First-principles data

CsCl-type ScRu by r²SCAN => ΔEf -0.56 eV per atom [lab value: formation enthalpy -89 kJ/mol (powder, direct synthesis calorimetry)]
TlLaSnBr6 (space group P-31c) by r²SCAN+rVV10 => valence-band hole effective mass within the ab plane 0.99 m0, hole mass parallel to the c-axis 1.0 m0
Fr2NaTiF6 (space group #12) by HSE06 => largest sphere-integrated Ti moment magnitude 0.73 μ_B
AgCuAl2O4 (space group #187), silicon at the aluminum position, defect formation energy minimized over growth conditions by r²SCAN with HSE06 band edges (remark: further charges may be stable) => defect formation energy E^f for a mid-gap Fermi level 1.75 eV
C8H7NO4S (space group #2) by r²SCAN+rVV10 shifted to the HSE06 gap => n(589 nm) at 33° from the a axis 1.56, n (λ = 589 nm, E at 33° to c) 1.99, refractive index n at 33° from [010] (λ = 589 nm) 2.74
K4Cd2SnGe (space group #38) by r²SCAN => B0 16 GPa
MgZnSn2As4 (110) (space group #82), As termination above MgSn, from the bulk band edges by HSE06 => surface electron affinity (EA) 4.25 eV
β-platinic oxide by HSE06 => calculated bandgap energy 2.04 eV [lab value: PtO2 (P-3m1): band gap 1.3 eV (film, optical)]
NaLi3NiTeO6 (space group #5) by r²SCAN+U => Ni 3d electron count per atom (filled states) 8.2, centroid of the occupied Ni 3d PDOS (E_VBM = 0) -2.44 eV, Te 5s electron count per atom (filled states) 0.7, centroid of the occupied Te 5s PDOS (E_VBM = 0) -9.33 eV, Te 5p electron count per atom (filled states) 1.3, centroid of the occupied Te 5p PDOS (E_VBM = 0) -5.47 eV
SrNi2Ir (space group R3m) by r²SCAN => μ0M 0.12 T, spin polarization of the density of states at the Fermi level -43 %
Mo2AuC (space group P63/mmc), on the lattice of Nb2AuC by r²SCAN => density of electronic states g(E) within roughly 0.2 eV on either side of the Fermi level 0.670 states/eV per atom
211 MAX phase Ta2AlC, T = 600 K by r²SCAN => 100 × F_cubic/F_harmonic at classical thermal displacements 17, four-phonon percentage of the total scattering rate of heat-carrying phonons 11, Wigner coherence term as a percentage of total κL 0.00
Cs3Ge2BO7 (space group #15) by r²SCAN => germanium electric field gradient (Vzz) -8.56 ×10²¹ V/m², electric field gradient asymmetry η at the germanium nucleus 0.67, magnitude of e²qQ/h at the Ge site 40.6 MHz, highest pure quadrupole resonance frequency of germanium 6.51 MHz, boron electric field gradient (Vzz) -0.124 ×10²¹ V/m², electric field gradient asymmetry η at the boron nucleus 0.75
RhSi2 (space group Fm-3m) by r²SCAN (remark: without LO-TO splitting) => highest phonon wavenumber at q = 0 (without LO–TO splitting) 288 1/cm
NiNb3S6 (space group #182) by r²SCAN => imaginary part of the interband dielectric function at 0.5 eV 10, imaginary part of the interband dielectric function at 0.75 eV 13, imaginary part of the interband dielectric function at 1 eV 12, imaginary part of the interband dielectric function at 1.25 eV 9.5, imaginary part of the interband dielectric function at 1.5 eV 6.0, imaginary part of the interband dielectric function at 2 eV 3.6
HoRhIn (space group P-62m) by r²SCAN (remark: metallic, and in good metals electrons carry most of the heat) => bulk/shear modulus ratio 3.51, longitudinal sound velocity 3.85 km s⁻¹, vt 1.75 km s⁻¹, average sound velocity 1.97 km s⁻¹, θD 214 K, minimum phonon thermal conductivity 0.54 W/m·K
Cs2CrSe3 (space group Cmcm) by r²SCAN+rVV10 => 3d-projected local density of states at the Fermi level per eV per chromium atom 0.92, 4p-projected local density of states at the Fermi level per eV per selenium atom 0.47
ScCu2Si2 (103) (space group #139), Cu termination above Si by r²SCAN => E_vac − EF 4.50 eV
LaMg3Sn2 (space group #12) by r²SCAN => C46 13.8 GPa
Sn2Si2CGe3 (space group #35) by SOGGA => ΔEf 0.31 eV per atom
RbSnS4 (space group P21/c) by r²SCAN+rVV10 => modulus of elasticity in shear 11.9 GPa, E 30.4 GPa, Poisson's ratio σ 0.28, mass density 3.29 g/cm3, bulk modulus of elasticity 20.1 GPa, elastic anisotropy index Aᵁ 1.7 [lab value: density 3.29 g/cm³ (α, monoclinic, calculated from X-ray cell)]
Ba3SrNb2O9 (0001) (space group #176), a half layer of Sr termination above 3 O, from the bulk band edges by HSE06 => surface electron affinity (EA) -0.86 eV
Zn3BeB6O13 (space group #160) by PBEsol => ΔEf -2.29 eV per atom
Ta9Sn2Pb (space group #12), biaxially strained by -3.6% in the (100) plane by SCAN+rVV10 => density of electronic states g(E) within roughly 0.4 eV on either side of the Fermi level 0.897 states/eV per atom, E(ε) − E(0) 20.05 meV atom⁻¹, average in-plane stress (tensile positive) 0.554 GPa